Nb3Tl2Br9 (C2/m, Z = 4, diffraction) by measurement -> conventional cell volume 1614 Å³, or 28.82 Å³ per atom
LiYbP4O12 (C2/c, 72 atoms per cell, 293 K, diffraction) by measurement -> conventional cell volume 875 Å³, or 12.15 Å³ per atom
Na2CoPO4F (Pbcn, 72 atoms per cell, 298 K, diffraction) by measurement -> conventional cell volume 846.2 Å³, or 11.75 Å³ per atom
Sn3N4 (Fd-3m, 56 atoms per cell, powder X-ray diffraction) by measurement -> conventional cell volume 737 Å³, or 13.16 Å³ per atom
EuSi2Au2 (I4/mmm, 10 atoms per cell, diffraction) by measurement -> conventional cell volume 192.6 Å³, or 19.26 Å³ per atom
K2Se3 (Cmc21, Z = 4, diffraction) by measurement -> conventional cell volume 617.8 Å³, or 30.89 Å³ per atom
Cs2OsBr6 (Fm-3m, 36 atoms per cell) by measurement -> conventional cell volume 1228 Å³, or 34.12 Å³ per atom
La2Sn5Rh3 (Ibam, 40 atoms per cell, diffraction) by measurement -> conventional cell volume 884.6 Å³, or 22.12 Å³ per atom
Be5Pt (F-43m, Z = 4, single crystal, single-crystal X-ray diffraction) by measurement -> conventional cell volume 212.9 Å³, or 8.87 Å³ per atom
Sr2TiO4 (I4/mmm, Z = 2, 295 K, powder XRD) by measurement -> conventional cell volume 189.9 Å³, or 13.56 Å³ per atom
RbCrClO3 (P21/c, Z = 4, diffraction) by measurement -> conventional cell volume 488 Å³, or 20.33 Å³ per atom
Zn2TiO4 (inverse spinel, Fd-3m, Z = 8) by measurement -> conventional cell volume 609.8 Å³, or 10.89 Å³ per atom
ZrCo2 (MgCu2 (C15) type, Fd-3m, 24 atoms per cell) by measurement -> conventional cell volume 328.7 Å³, or 13.69 Å³ per atom
Na15Pb4 (cubic, I-43d, 76 atoms per cell) by measurement -> conventional cell volume 2362 Å³, or 31.07 Å³ per atom
ErInAg2 (Fm-3m, 16 atoms per cell, diffraction) by measurement -> conventional cell volume 325.9 Å³, or 20.37 Å³ per atom
Cu5U (cF24, F-43m, Z = 4) by measurement -> conventional cell volume 345.9 Å³, or 14.41 Å³ per atom
AgMgAs (C1_b, F-43m, 12 atoms per cell) by measurement -> conventional cell volume 239.5 Å³, or 19.96 Å³ per atom
GdNiBi (F-43m, Z = 4, polycrystal, powder X-ray diffraction) by measurement -> conventional cell volume 266.2 Å³, or 22.18 Å³ per atom
NaMgPO4 (P212121, 84 atoms per cell, 293 K, diffraction) by measurement -> conventional cell volume 917.9 Å³, or 10.93 Å³ per atom
Mg3N2 (anti-bixbyite, Ia-3, Z = 16, neutron diffraction) by measurement -> conventional cell volume 985.9 Å³, or 12.32 Å³ per atom
TmH9C4N2O8 (Pca21, 96 atoms per cell, 180 K, diffraction) by measurement -> conventional cell volume 895.4 Å³, or 9.33 Å³ per atom
LaCl (ZrBr type, R-3m, hexagonal axes, Z = 6, single crystal, X-ray diffraction) by measurement -> conventional cell volume 402.2 Å³, or 33.52 Å³ per atom
C5H13O5N3 (P21, 52 atoms per cell, 293 K, diffraction) by measurement -> conventional cell volume 442.7 Å³, or 8.51 Å³ per atom
SrMnSn (P4/nmm, 6 atoms per cell, diffraction) by measurement -> conventional cell volume 168.1 Å³, or 28.01 Å³ per atom
Mg2Ge (Fm-3m, Z = 4) by measurement -> conventional cell volume 259.4 Å³, or 21.62 Å³ per atom
Si (δ-Si, α-La type, P63/mmc, 4 atoms per cell, decompressed from β-Si) by measurement -> conventional cell volume 78.53 Å³, or 19.63 Å³ per atom
RbLi6B2O6F (Pnma, Z = 4, 296 K, diffraction) by measurement -> conventional cell volume 682.3 Å³, or 10.66 Å³ per atom
Cs2MnF6 (Fm-3m, Z = 4, powder, experimental value quoted from Hoppe and Hofmann) by measurement -> conventional cell volume 722.2 Å³, or 20.06 Å³ per atom
Ni3Zr (Ni3Sn type, P63/mmc, Z = 2, powder, X-ray diffraction) by measurement -> conventional cell volume 106.2 Å³, or 13.27 Å³ per atom
CsW3Br3Cl4 (P31c, 44 atoms per cell, diffraction) by measurement -> conventional cell volume 1295 Å³, or 29.44 Å³ per atom
Cs3In2Cl9 (R-3c, hexagonal axes, 84 atoms per cell, diffraction) by measurement -> conventional cell volume 2560 Å³, or 30.47 Å³ per atom
Cs (bcc, Im-3m, 2 atoms per cell) by measurement -> conventional cell volume 230.3 Å³, or 115.17 Å³ per atom